Experimental results

Experiment gives Rb2MnF6 (Fm-3m, 36 atoms per cell, powder, experimental value quoted from Hoppe and Hofmann) a unit cell volume of 620.2 Å³.
Experiment gives C6H5AlCl2O (P-1, 30 atoms per cell, 120 K, diffraction) a unit cell volume of 388.2 Å³.
Experiments find that Cu3Mg2Si (MgZn2 type (C14), P63/mmc, Z = 2, low-temperature form) has a unit cell volume of 171.8 Å³.
Experiments find that Mn5Si3O12 (Ia-3d, Z = 8, diffraction) has a unit cell volume of 1664 Å³.
Experiment gives CuFeO2 (delafossite, R-3m, hexagonal axes, 12 atoms per cell) a unit cell volume of 135.9 Å³.
Experiment gives Ga2FeS4 (P-3m1, Z = 1, diffraction) a unit cell volume of 139.4 Å³.
Experiments find that Nb3Ge (Pm-3n, Z = 2, diffraction) has a unit cell volume of 138 Å³.
Experiments find that UAs2 (Cu2Sb type, P4/nmm, 6 atoms per cell) has a unit cell volume of 127.7 Å³.
Experiments find that WO3 (α (tetragonal, P4/ncc), P4/ncc, Z = 4, 1100 K) has a unit cell volume of 220 Å³.
Experiments find that Ca2SiO4 (Pnma, Z = 4, diffraction) has a unit cell volume of 384.1 Å³.
Experiments find that YMnO3 (P63cm, 30 atoms per cell, 180 K, diffraction) has a unit cell volume of 371.1 Å³.
Experiments find that Se (hexagonal A8, P3121, 3 atoms per cell) has a unit cell volume of 81.77 Å³.
Experiment gives Cu3P (hP24, P63cm, 24 atoms per cell) a unit cell volume of 299.4 Å³.
Experiment gives PrCd2Cu9 (P4/mbm, 24 atoms per cell, single crystal, single-crystal X-ray diffraction) a unit cell volume of 359.1 Å³.
Experiment gives La4BaCu5O13 (oxygen-deficient perovskite, tetragonal P4/m, P4/m, 23 atoms per cell, oxygen content 13+z) a unit cell volume of 288.6 Å³.
Experiment gives NaFePO4 (Pnma, Z = 4, diffraction) a unit cell volume of 311.5 Å³.
Experiments find that CeNiB4 (I4/mmm, Z = 8, 298 K) has a unit cell volume of 500.1 Å³.
Experiment gives AsH8CNO3 (P21, 28 atoms per cell, 100 K, diffraction) a unit cell volume of 265.8 Å³.
Experiment gives SmB2Rh3 (P6/mmm, Z = 1, diffraction) a unit cell volume of 79.48 Å³.
Experiment gives PrTe2Se (Cmcm, Z = 4, diffraction) a unit cell volume of 454.9 Å³.
Experiment gives TlPH2O4 (P-1, 64 atoms per cell, 180 K, diffraction) a unit cell volume of 830.7 Å³.
Experiment gives ThPt4Ge12 (filled skutterudite, Im-3, 34 atoms per cell) a unit cell volume of 634.4 Å³.
Experiments find that La3MnBi5 (P63/mcm, Z = 2, 193 K, diffraction) has a unit cell volume of 530.2 Å³.
Experiment gives ZnPt(CN)4 (P42/mcm, Z = 2, single crystal, 291 K, single-crystal X-ray diffraction) a unit cell volume of 386.4 Å³.
Experiment gives SmSeClO3 (Pnma, Z = 4) a unit cell volume of 462.8 Å³.
Experiments find that Rb (bcc, Im-3m, 2 atoms per cell, 298 K) has a unit cell volume of 186.2 Å³.
Experiments find that CsNa2Li4B7O14 (P-1, Z = 2, 296 K, diffraction) has a unit cell volume of 610.1 Å³.
Experiments find that AgGaS2 (I-42d, 16 atoms per cell, single crystal, 298 K, X-ray diffraction) has a unit cell volume of 342.5 Å³.
Experiment gives V2NiH12C4N8O8 (R-3, hexagonal axes, Z = 9, 296 K, diffraction) a unit cell volume of 3197 Å³.
Experiment gives H6C2SN2 (P-1, 44 atoms per cell, 100 K, diffraction) a unit cell volume of 442.7 Å³.
Experiments find that HgTe (F-43m, Z = 4) has a unit cell volume of 264.6 Å³.
Experiments find that GeCl4 (P21/c, 20 atoms per cell, 193 K, diffraction) has a unit cell volume of 595.1 Å³.